{"compound": "KNa2AgO2", "space_group": "I4/mmm", "method": "MACE-MPA-0 (machine-learned potential)", "second-order elastic constant C44 [GPa]": 3.05, "ν_VRH": 0.371}
{"compound": "yttrium zirconium boride YZrB4", "space_group": "P6/mmm, no. 191", "system": "1 + 1 superlattice", "method": "MACE-MPA-0 (machine-learned potential)", "second-order elastic constant C44 [GPa]": 191.6, "ν_VRH": 0.177, "polycrystalline longitudinal elastic wave velocity vl [km s⁻¹]": 9.174, "shear sound speed (polycrystalline) [km s⁻¹]": 5.748, "θD from the mean sound velocity [K]": 845.8}
{"compound": "Ta-W-Mo compound Ta3W2Mo", "space_group": "P4/mmm, no. 123", "method": "EAM (force field)", "second-order elastic constant C44 [GPa]": 112.2, "ν_VRH": 0.317, "polycrystalline longitudinal elastic wave velocity vl [km s⁻¹]": 4.676, "shear sound speed (polycrystalline) [km s⁻¹]": 2.421, "θD from the mean sound velocity [K]": 315.3}
{"compound": "hafnium scandium phosphide Hf3ScP2", "space_group": "P-4m2, no. 115", "method": "PET-OMat-S (machine-learned potential)", "second-order elastic constant C44 [GPa]": 72.67, "ν_VRH": 0.276, "polycrystalline longitudinal elastic wave velocity vl [km s⁻¹]": 4.781, "shear sound speed (polycrystalline) [km s⁻¹]": 2.658, "θD from the mean sound velocity [K]": 337.8}
{"compound": "Ti5MoSb2", "space_group": "P-4m2", "method": "PET-OMat-S (machine-learned potential)", "second-order elastic constant C44 [GPa]": 39.54, "ν_VRH": 0.331, "polycrystalline longitudinal elastic wave velocity vl [km s⁻¹]": 5.297, "shear sound speed (polycrystalline) [km s⁻¹]": 2.660, "θD from the mean sound velocity [K]": 343.1}
{"compound": "TaVTi4Ga2", "space_group": "I4/mmm", "method": "MACE-MPA-0 (machine-learned potential)", "remark": "doubtful: it relaxed to a cell whose proportions differ from the given one's by over 8%", "second-order elastic constant C44 [GPa]": 88.60, "ν_VRH": 0.308, "polycrystalline longitudinal elastic wave velocity vl [km s⁻¹]": 5.269, "shear sound speed (polycrystalline) [km s⁻¹]": 2.774, "θD from the mean sound velocity [K]": 367.5}
{"compound": "Ti6NiBi2", "space_group": "P-62m", "method": "PET-OMat-S (machine-learned potential)", "second-order elastic constant C44 [GPa]": 58.88, "ν_VRH": 0.313, "polycrystalline longitudinal elastic wave velocity vl [km s⁻¹]": 4.644, "shear sound speed (polycrystalline) [km s⁻¹]": 2.423, "θD from the mean sound velocity [K]": 304.7}
{"compound": "PdAuCuSn2", "space_group": "P3m1", "method": "PET-OMat-S (machine-learned potential)", "second-order elastic constant C44 [GPa]": 13.94, "ν_VRH": 0.407, "polycrystalline longitudinal elastic wave velocity vl [km s⁻¹]": 3.315, "shear sound speed (polycrystalline) [km s⁻¹]": 1.314, "θD from the mean sound velocity [K]": 163.8}
{"compound": "Cu-Ni-Sn compound Cu2NiSn", "space_group": "P4/mmm, no. 123", "method": "MACE-MPA-0 (machine-learned potential)", "second-order elastic constant C44 [GPa]": 54.66, "ν_VRH": 0.337, "polycrystalline longitudinal elastic wave velocity vl [km s⁻¹]": 4.546, "shear sound speed (polycrystalline) [km s⁻¹]": 2.253, "θD from the mean sound velocity [K]": 313.4}
{"compound": "Ag2FeCuAs2O8", "space_group": "P-4", "method": "PET-OMat-S (machine-learned potential)", "remark": "doubtful: it relaxed to a cell whose proportions differ from the given one's by over 8%", "second-order elastic constant C44 [GPa]": 15.35, "ν_VRH": 0.365, "polycrystalline longitudinal elastic wave velocity vl [km s⁻¹]": 3.806, "shear sound speed (polycrystalline) [km s⁻¹]": 1.757, "θD from the mean sound velocity [K]": 237.9}
{"compound": "Ta-Cu compound TaCu2", "space_group": "I4/mmm, no. 139", "method": "MACE-MPA-0 (machine-learned potential)", "second-order elastic constant C44 [GPa]": 97.12, "ν_VRH": 0.334, "polycrystalline longitudinal elastic wave velocity vl [km s⁻¹]": 4.325, "shear sound speed (polycrystalline) [km s⁻¹]": 2.159, "θD from the mean sound velocity [K]": 298.8}
{"compound": "Ca-Al-Zn compound Ca3Al4Zn2", "space_group": "P-62m, no. 189", "method": "MACE-MPA-0 (machine-learned potential)", "second-order elastic constant C44 [GPa]": 38.41, "ν_VRH": 0.256, "polycrystalline longitudinal elastic wave velocity vl [km s⁻¹]": 5.339, "shear sound speed (polycrystalline) [km s⁻¹]": 3.060, "θD from the mean sound velocity [K]": 363.1}
{"compound": "tetragonal lead titanium oxide", "method": "DFT (r2SCAN)", "second-order elastic constant C44 [GPa]": 57.26, "shear sound speed (polycrystalline) [km s⁻¹]": 2.313, "θD from the mean sound velocity [K]": 325.0, "observed": "C44 = 69 GPa (tetragonal), Debye temperature = 337 K (polycrystal, calorimetric, specific heat)"}
{"compound": "YGa2Si2", "space_group": "P-3m1", "method": "PET-OMat-S (machine-learned potential)", "second-order elastic constant C44 [GPa]": 55.35, "ν_VRH": 0.233, "polycrystalline longitudinal elastic wave velocity vl [km s⁻¹]": 4.985, "shear sound speed (polycrystalline) [km s⁻¹]": 2.939, "θD from the mean sound velocity [K]": 354.4}
{"compound": "TiMoCu", "space_group": "P4/nmm", "method": "PET-MAD-S 1.6 (machine-learned potential)", "second-order elastic constant C44 [GPa]": 76.21, "ν_VRH": 0.292, "polycrystalline longitudinal elastic wave velocity vl [km s⁻¹]": 5.633, "shear sound speed (polycrystalline) [km s⁻¹]": 3.055, "θD from the mean sound velocity [K]": 416.0}
{"compound": "tin(IV) oxide", "space_group": "I-42d, no. 122", "method": "MACE-MPA-0 (machine-learned potential)", "second-order elastic constant C44 [GPa]": 9.93, "ν_VRH": 0.316, "polycrystalline longitudinal elastic wave velocity vl [km s⁻¹]": 3.084, "shear sound speed (polycrystalline) [km s⁻¹]": 1.601, "θD from the mean sound velocity [K]": 187.8, "observed": "SnO2 (P42/mnm): Poisson's ratio = 0.291 (polycrystal, 293 K); SnO2 (rutile, P42/mnm): longitudinal speed of sound = 7.14 km/s (polycrystal), transverse speed of sound = 3.818 km/s (298 K, Hill average from single-crystal constants, ultrasonic pulse), Debye temperature = 554.8 K (298 K, from elastic constants, Hill average of measured single-crystal constants)"}
{"compound": "RbZn2BO3Cl2", "space_group": "R32, no. 155", "method": "SevenNet-0 (machine-learned potential)", "second-order elastic constant C44 [GPa]": 5.16, "ν_VRH": 0.313, "polycrystalline longitudinal elastic wave velocity vl [km s⁻¹]": 3.688, "shear sound speed (polycrystalline) [km s⁻¹]": 1.925, "θD from the mean sound velocity [K]": 227.1}
{"compound": "Sr-Al-La compound Sr4Al5La", "space_group": "P4/mmm, no. 123", "method": "MACE-MPA-0 (machine-learned potential)", "second-order elastic constant C44 [GPa]": 36.80, "ν_VRH": 0.195, "polycrystalline longitudinal elastic wave velocity vl [km s⁻¹]": 4.270, "shear sound speed (polycrystalline) [km s⁻¹]": 2.628, "θD from the mean sound velocity [K]": 279.0}
{"compound": "Sc-Pt-Rh-Ga compound Sc3PtRh2Ga3", "space_group": "P-62m, no. 189", "method": "PET-OMAD-S (machine-learned potential)", "second-order elastic constant C44 [GPa]": 54.02, "ν_VRH": 0.363, "polycrystalline longitudinal elastic wave velocity vl [km s⁻¹]": 4.631, "shear sound speed (polycrystalline) [km s⁻¹]": 2.149, "θD from the mean sound velocity [K]": 282.8}
{"compound": "InGaSeTe", "space_group": "P3m1, no. 156", "method": "rVV10", "second-order elastic constant C44 [GPa]": 7.23, "ν_VRH": 0.289}
{"compound": "Zr2PtSiGe", "space_group": "I4/m, no. 87", "method": "PET-OMat-S (machine-learned potential)", "second-order elastic constant C44 [GPa]": 101.7, "ν_VRH": 0.285, "polycrystalline longitudinal elastic wave velocity vl [km s⁻¹]": 5.244, "shear sound speed (polycrystalline) [km s⁻¹]": 2.876, "θD from the mean sound velocity [K]": 367.7}
{"compound": "tristrontium dibismuthide", "space_group": "R-3, no. 148", "method": "DFT (PBEsol)", "second-order elastic constant C44 [GPa]": 16.73, "ν_VRH": 0.251, "polycrystalline longitudinal elastic wave velocity vl [km s⁻¹]": 2.981, "shear sound speed (polycrystalline) [km s⁻¹]": 1.718, "θD from the mean sound velocity [K]": 167.6}
{"compound": "SnGeS2", "space_group": "P4/mmm", "method": "DFT (PBEsol)", "second-order elastic constant C44 [GPa]": 19.54, "ν_VRH": 0.277, "polycrystalline longitudinal elastic wave velocity vl [km s⁻¹]": 4.764, "shear sound speed (polycrystalline) [km s⁻¹]": 2.646, "θD from the mean sound velocity [K]": 316.0}
{"compound": "Hf-Ir-Cu-In compound HfIrCuIn", "space_group": "F-43m, no. 216", "method": "DFT (PBEsol)", "second-order elastic constant C44 [GPa]": 79.88, "ħω_p (directional average) [eV]": 4.495, "⟨ρλ⟩ (orientational average) [10⁻¹⁶ Ω m²]": 11.76, "ν_VRH": 0.388}